Computed values

1. UCa$_{2}$Tl$_{2}$S$_{6}$ in C2/m, #12: r2SCAN+rVV10 Tl 6s orbital occupancy per atom 1.9, thallium 6s band centre (filled states only, valence band top at zero) -3.57 eV, Tl 6p orbital occupancy per atom 0.9, U 6d orbital occupancy per atom 2.9, U 5f orbital occupancy per atom 2.8, uranium 5f band centre (filled states only, valence band top at zero) -1.04 eV
2. Fe2CoInN in P4/mmm: r2SCAN electronic density of states at the Fermi level N(E$_{F}$) 0.44 per eV per atom
3. Tl4PbTe3 in I4/mcm: r2SCANh formation energy -0.4 eV atom⁻¹
4. LiO$_{8}$ in P$\bar{1}$, #2, K$_{\mathrm{Li}}$, 1-in-4 replacement: r2SCAN+D3(BJ) substitution energy -0.3 eV
5. K2AgSb3O9 in Pn-3, Cr on Sb's site: r2SCAN with HSE06 band edges ZPL (h⁺ capture at q = -1) 1.62 eV, E$_{rel}$ (h⁺ capture at q = -1) 0.50 eV, luminescence peak if a centre of charge -1 captures a hole radiatively 1.12 eV
6. NbMnBa$_{2}$O$_{6}$ in I4/mmm, #139: r2SCAN+U bulk modulus K 145 GPa
7. CuNb2O6 in I222: r2SCAN mean atomic volume 12 Å³/atom; vs experiment: CuNb2O6 (Pbcn): volume 11.26 Å³/atom (diffraction)
8. LiMoP2O7 in P21: r2SCAN+U and HSE06 highest longitudinal piezoelectric constant e 0.23 C/m², maximum longitudinal piezoelectric strain coefficient 1.9 pC/N, largest shear component of the piezoelectric strain tensor 2.8 pC/N, magnitude of the hydrostatic piezoelectric coefficient d$_{h}$ 2.5 pC/N, largest longitudinal open-circuit electric field per unit uniaxial stress 37.9 mV m/N, highest thickness coupling coefficient k_t² 0.8 %